Computed values

| formula | symmetry | case | method | remark | result | experiment |
|---|---|---|---|---|---|---|
| cubic Fe9Co7 | Pm-3m | - | r²SCAN | - | formation energy -0.21 eV/atom | - |
| luzonite Ga0.75Al0.25As | - | V_As^× center, arsenic chemical potential at its upper limit | r²SCAN | - | unrelaxed formation energy 4.35 eV; change of net moment 1 μB | - |
| monoclinic IrSb2 | P21/c | - | r2SCAN+rVV10, at 300 K with vibrations | - | volume at 300 K with vibrations by r2SCAN 22.26 Å³ per atom | - |
| cubic Cs2LiCo(CN)6 | Fm-3m | - | r²SCAN | has imaginary modes | electronic permittivity 2.64; refractive index 1.62; birefringence 0.000; reflectance below the gap 0.057; electronic polarisability 24.1 Å³ per formula unit; highest polar longitudinal frequency 2193 cm-1 | - |
| monoclinic Sr2InTaO6 | C2/m | - | GW (G₀W₀@r2SCAN) | - | theoretical band gap 6.31 eV | Sr2InTaO6 (P21/c): band gap 3.84 eV (powder, diffuse reflectance) |
| monoclinic C2OF6 | C2 | - | optB86b-vdW | - | net magnetic moment 0.00 μB/atom | - |
| triclinic Li3VO4·8H2O | P1 | positive charge carriers (holes) | r2SCAN + SOC | The holes are so heavy that they may hop rather than move in bands, which the calculation assumes | Seebeck coefficient at 900 K (doping 1e+18 per cm³) 856 μV/K; Seebeck coefficient at 900 K (doping 1e+19 per cm³) 657 μV/K; Seebeck coefficient at 900 K (doping 1e+20 per cm³) 459 μV/K; Seebeck coefficient at 900 K (doping 1e+21 per cm³) 258 μV/K | - |
| Ta5Mn3 | P-4m2 | - | r²SCAN | - | density 13.53 g/cm³; energy above competing phases 146 meV/atom; cohesive energy 6.10 eV/atom; states at Fermi level 0.73 per eV per atom | - |